Computed values

tetragonal Pt2Si (100)/cubic Mg2Si (111) stack by r2SCAN+rVV10 => minimum distance across the interface d_min 2.44 Å, interface dipole Δ 2.30 eV
cubic InAs (110)/tetragonal CuInSe2 (110) heterostructure by r2SCAN+rVV10 (remark: this method missed its lab check) => CBO (film relative to the substrate) -0.11 eV
TaRu3Si2 [P4/mmm] by DFT (r2SCAN) => DOS at E_F with SOC 0.55 per eV per atom, SOC-corrected cohesive energy 6.44 eV per atom
MgCN2 (11-20) surface [R-3m], 8.2 Å film by SCAN (remark: doubtful: it includes the strain energy of another functional's geometry) => surface energy per unit area 0.83 J m⁻²
CuTeBr [P2_1/c] by r2SCAN+rVV10 => exfoliation energy 16.1 meV/Å², E_exfoliation 66 meV per atom, monolayer IP 6.31 eV
Cu5PdCl12 [P-1] by r2SCAN+rVV10 => hull distance 9 meV per atom, cohesive energy of the solid 3.05 eV per atom, ρ 3.62 g/cc
CuOsF7 [Imma] by DFT (r2SCAN) => enthalpy of formation -1.93 eV per atom
Zn2W3O8 [R3m] by r2SCAN+U => calculated direct gap E_g^dir 2.03 eV
amorphous Zr63La37 oxide by r2SCAN with HSE06's shift (remark: a learned potential made the glass) => calculated Tauc optical gap 5.219 eV, n (λ = 633 nm) 2.101
amorphous AlN, Sc on Al's site, mean over sites by hybrid DFT (HSE06) (remark: this method missed its lab check in oxides; a learned potential made the glass; only 1 of 6 sites gave a value) => vertical level position in the gap measured from E_V, charge change +1 to 0 1.03 eV, E_C − E_t, vertical transition +1 → 0 2.46 eV
Y2IrAgGa4 [Amm2] by DFT (r2SCAN) => DOS at E_F with SOC 0.38 per eV per atom
HgGa2Br8 [C2/m] by r2SCAN+rVV10 => average Bader charge of Hg 0.78 e, average Bader charge of Ga 1.40 e, average Bader charge of Br -0.45 e
BaSnF4 [Amm2] by DFT (r2SCAN) => F 2p orbital occupancy per atom 5.7, barycentre of the filled part of the F 2p band referenced to the valence band edge E_v -3.91 eV
CaYMg2Au4 [P4/mmm] by DFT (r2SCAN) => shear modulus of elasticity 15.2 GPa, E-modulus 42.8 GPa, Poisson's ratio 0.41, ρ 9.71 g/cc, bulk modulus −V(∂P/∂V) 76.1 GPa, universal anisotropy index A^U 0.31
Sr2Pt4AuSn3 [P-4m2] by DFT (r2SCAN) => reflectance at a wavelength of 450 nm 49 %, reflectance at a wavelength of 550 nm 51 %, reflectance at a wavelength of 633 nm 56 %, reflectance at a wavelength of 650 nm 58 %
In6WO12 [R-3], compare: mixture by DFT (PBEsol) => GGA-PBEsol atomic volume 12.32 Å³ per atom, E_f (PBEsol) -1.750 eV per atom; vs measured: volume 12.19 Å³/atom (diffraction)